{"formula": "A15-type V3Ge", "xc": "BLYP", "bulk modulus [GPa]": 166, "observed": "bulk modulus = 176.7 GPa (A15, 4 K, adiabatic)"}
{"formula": "Ti2Ta", "sg": "P-1", "xc": "r²SCAN", "states at the Fermi level [per eV per atom]": 1.21}
{"formula": "NbGa2Al", "sg": "I-4m2, no. 119", "xc": "r²SCAN", "permittivity at 633 nm (ε1)": 21, "permittivity at 633 nm (ε2)": 27}
{"formula": "CaCuP2O7", "sg": "P21/c", "xc": "r²SCAN+U", "energy above hull [meV/atom]": 0.0, "density [g/cm³]": 3.56}
{"formula": "iron oxychloride (FeOCl)", "sg": "Pmmn, no. 59", "case": "T/K = 300", "xc": "r²SCAN+U+rVV10", "frequency below which heat is carried (50%) [cm-1]": 58, "frequency below which heat is carried (90%) [cm-1]": 250}
{"formula": "TlFe2Br6Cl2", "sg": "P-3, no. 147", "xc": "r²SCAN+U+rVV10", "magnetic moment [μB/atom]": 0.82}
{"formula": "SrLaNiRuO6", "sg": "Pc, no. 7", "xc": "r²SCAN+U", "mean phonon frequency (Sr) [cm-1]": 139, "mean phonon frequency (La) [cm-1]": 122, "mean phonon frequency (Ni) [cm-1]": 224, "mean phonon frequency (Ru) [cm-1]": 270, "mean phonon frequency (O) [cm-1]": 402}
{"formula": "tetragonal KN3(100) on top of TiO2(100) (P42/mnm), coincidence cell 2", "xc": "r²SCAN+rVV10", "work of separation [J/m²]": 0.335, "shortest distance across [Å]": 2.23, "interface dipole [eV]": -0.744}
{"formula": "FeRhAl2", "sg": "I4/mmm", "xc": "r²SCAN", "quadrupole coupling size (Al) [MHz]": 1.65, "highest NQR line (Al) [MHz]": 0.495}
{"formula": "ReGaSi", "sg": "P4/nmm, no. 129", "xc": "r²SCAN", "percent change of axes for 1 percent of volume (a)": 0.33, "percent change of axes for 1 percent of volume (c)": 0.34}
{"formula": "baddeleyite-type hafnia", "case": "fluorine at an interstitial site adjacent to a tin dopant on a hafnium site (F(i)–Sn(Hf))", "xc": "HSE06", "remark": "Sn_Hf–F_i can rearrange into a lower defect; the host may rearrange around F_i(0); F_i can rearrange into a lower defect", "binding energy (positive if they attract) (between neutral defects) [eV]": -0.03}
{"formula": "CuCrSnTe4", "sg": "Imma, no. 74", "xc": "r²SCAN+rVV10", "shear modulus [GPa]": 23.2, "Young's modulus [GPa]": 61.5, "Poisson ratio": 0.32, "density [g/cm³]": 6.46, "hydrostatic bulk modulus [GPa]": 58.5, "universal anisotropy index": 0.11}
{"formula": "(201) Li6MgTe4 surface", "sg": "P42/nmc, no. 137", "case": "against: InP", "xc": "r²SCAN+rVV10", "surface semilocal ionisation energy [eV]": 4.91, "surface semilocal electron affinity [eV]": 1.91}
{"formula": "wadeite-type K2TiSi3O9", "xc": "r²SCAN", "distance to the next valence band [eV]": 0.00}
{"formula": "fcc Cu(110)/cubic Sc2O3(110) Schottky contact", "xc": "r²SCAN+rVV10 with HSE06 band edges", "remark": "this method failed a lab check: a barrier's change between two metals on one substrate", "electron barrier [eV]": 1.91, "hole barrier [eV]": 3.78}
{"formula": "NbV2S6", "sg": "C2/m, no. 12", "xc": "r²SCAN+rVV10", "electrons per atom (filled shells, Nb 4d)": 3.9, "electrons per atom (filled shells, V 3d)": 3.7, "band centre from the Fermi level (filled shells, V 3d) [eV]": -2.79, "electrons per atom (filled shells, S 3p)": 4.4, "band centre from the Fermi level (filled shells, S 3p) [eV]": -3.46}
{"formula": "Ca2H3Br", "sg": "P-3m1, no. 164", "xc": "HSE06", "lattice constant a [Å]": 3.906, "lattice constant c [Å]": 6.880, "density [g/cm³]": 2.979, "mean distance to the nearest neighbour [Å]": 2.447, "shortest distance from H to its first shell of neighbours [Å]": 2.268, "longest distance from H to its first shell of neighbours [Å]": 2.589, "observed": "a = 3.914, c = 6.97 Å (cell quoted from ICSD entry 420928)"}
{"formula": "Al5C3N", "sg": "P63/mmc, no. 194", "case": "arsenic at an interstitial site (As(i))", "xc": "r²SCAN, against HSE06's band edges", "defect's donor level, below the conduction-band bottom [eV]": 1.00, "defect's acceptor level, above the valence-band top [eV]": 1.32, "defect's deepest level, from the nearer band edge [eV]": 1.00}
{"formula": "Li2BaSrH6", "sg": "Fm-3m, no. 225", "xc": "r²SCAN", "distance to the next valence band [eV]": 1.70}
{"formula": "AgCuIn2Te4", "sg": "I-42m, no. 121", "case": "(001) biaxial strain, ε = -1%", "xc": "GGA-PBEsol", "calculated band gap [eV]": 0.00}
{"formula": "Hf5Sn2C3", "sg": "R-3m, no. 166", "xc": "r²SCAN", "electrons per atom (filled shells, Hf 5d)": 2.9, "electrons per atom (filled shells, Sn 5s)": 1.4, "band centre from the Fermi level (filled shells, Sn 5s) [eV]": -7.92, "electrons per atom (filled shells, Sn 5p)": 2.8, "band centre from the Fermi level (filled shells, Sn 5p) [eV]": -3.43, "electrons per atom (filled shells, C 2p)": 3.3}
{"formula": "YScPd4Sn2", "sg": "R-3m, no. 166", "xc": "r²SCAN", "plasma frequency [eV]": 4.43, "rms Fermi velocity [×10⁵ m/s]": 5.42, "resistivity times mean free path [×10⁻¹⁶ Ω m²]": 14.4, "lowest plasma frequency [eV]": 3.93, "highest plasma frequency [eV]": 4.66, "resistivity times mean free path along best axis [×10⁻¹⁶ Ω m²]": 13.2}
{"formula": "Cu2HgSiS4", "sg": "I-42m, no. 121", "case": "temperature: 600, carriers: holes, doping: 19", "xc": "AMSET, without screening, in r²SCAN with spin-orbit coupling", "mobility of holes at 600 K by AMSET [cm²/(V s)]": 5, "Seebeck coefficient with 10¹⁹ holes per cm³ at 600 K by AMSET [μV/K]": 552, "peak power factor with holes at 600 K by AMSET [μW/(cm K²)]": 19.3}
{"formula": "defect chalcopyrite cadmium thioaluminate", "sg": "I-4, no. 82", "case": "T/K = 300", "xc": "r²SCAN", "lattice thermal conductivity within one 100 nm grain (a) [W/(m K)]": 3.1, "lattice thermal conductivity within one 100 nm grain (b) [W/(m K)]": 3.1, "lattice thermal conductivity within one 100 nm grain (c) [W/(m K)]": 3.0}